Compound, Symmetry, Case, Functional, Remark, Result, experiment
CdCN2 (cadmium carbodiimide), "R-3m, No. 166", -, r2SCAN+rVV10, -, static permittivity 10.6, -
Al7Lu9O24, "R-3c, No. 167", -, hybrid DFT (HSE06), -, volume 11.6 Å³/atom, -
zinc-blende ZnS, "F-43m, No. 216", biaxially strained by -1.2% in the (001) plane, DFT (r2SCAN), -, theoretical band gap 2.72 eV, "unstrained ZnS (zincblende, F-43m): band gap = 3.68 eV (300 K)"
TaNaN2, "R-3m, No. 166", biaxially strained by -0.8% in the (11-20) plane, rev-vdW-DF2, -, theoretical band gap 1.38 eV, -
B2 RuGa, Pm-3m, -, PW91, -, density of states within about 0.2 eV of the Fermi level 0.934 states/eV per atom; mean Fermi velocity 4.657 10⁵ m/s, -
fluorite-type barium difluoride, -, -, DFT-PBEsol, -, theoretical band gap 6.83 eV, "band gap = 10.6 eV (probably a direct gap, at 298 K, by two-photon absorption)"
CsSn2F5, Imm2, -, r2SCAN+rVV10, -, net moment 0.00 μB/atom, -
Re2MoSi, "Fm-3m, No. 225", -, DFT (r2SCAN), -, net moment 0.00 μB/atom, -
MnF4 (manganese(IV) fluoride), "Fdd2, No. 43", -, r2SCAN+rVV10, the magnetic order is undecided, largest atomic moment 2.31 μB; magnetisation 0.57 T; lead of parallel spins over the best other order 0.1 meV per magnetic atom, -
ZnHgPO4, "P-1, No. 2", -, DFT (r2SCAN), -, volume 16.2 Å³/atom, -
SrHgSn, P63mc, -, DFT (r2SCAN), -, bulk modulus 37 GPa, -
NiRuSi4, "P4/mmm, No. 123", -, MACE-MPA-0 (machine-learned potential), doubtful: it relaxed to a cell whose proportions differ from the given one's by over 8%, volume 14.4 Å³/atom, -
RbAuBrCl2, P4/m, -, r2SCAN+rVV10, -, density 4.88 g/cm³; energy above competing phases 5 meV/atom; cohesive energy 2.90 eV/atom, -
La2CoMnO6 (lanthanum cobalt manganese oxide), "Pmma, No. 51", -, DFT (r2SCAN), -, volume 11.7 Å³/atom, -
ZnCuAgO4, "Imma, No. 74", -, DFT (r2SCAN), -, density 5.88 g/cm³; energy above competing phases 124 meV/atom; cohesive energy 3.44 eV/atom, -
Cu3TaSe4 (copper tantalum selenide), "P-43m, No. 215", -, DFT-PBEsol, -, lowest optical phonon at the zone centre (negative if imaginary) 71.01 cm⁻¹; mean electronic relative permittivity 7.425; mean lattice thermal conductivity at 300 K 6.006 W/(m K); mean lattice thermal conductivity at 300 K with a single isotope of each element 6.069 W/(m K); long-wavelength refractive index (mean over directions) 2.725; birefringence (extraordinary less ordinary index) 0.000, -
wurtzite CdS, P63mc, at 4 GPa, DFT-PBEsol, without LO-TO splitting, top optical phonon 321 cm-1, "CdS (F-43m): highest zone-centre phonon = 246 cm⁻¹ (film, 4.1 nm, 100 K, in situ resonant Raman)"
RuTiCN, "P4/mmm, No. 123", -, DFT (LDA), -, density of states within about 0.2 eV of the Fermi level 0.848 states/eV per atom; mean Fermi velocity 3.352 10⁵ m/s; largest spin moment on one atom 0.000 μB, -
ε-oxovanadium(V) phosphate, "Cc, No. 9", -, DFT (r2SCAN), -, density 3.29 g/cm³; energy above competing phases -72 meV/atom; cohesive energy 5.61 eV/atom, -
KB2H7, "Pca2_1, No. 29", -, DFT (r2SCAN), -, density 1.06 g/cm³; cohesive energy 3.24 eV/atom, -
Ga2Li, "Fm-3m, No. 225", -, DFT-PBEsol, -, volume 16.8 Å³/atom, -
AgMo, "Cmmm, No. 65", biaxially strained by -1.2% in the (010) plane, DFT-PBEsol, -, volume 15.6 Å³/atom, -
perovskite ErLaO3, -, -, DFT-PBE, 4f moments left out, net moment 0.00 μB/atom, -
RuCr5B4, "P4/m, No. 83", -, DFT-PBE, -, volume 9.2 Å³/atom, -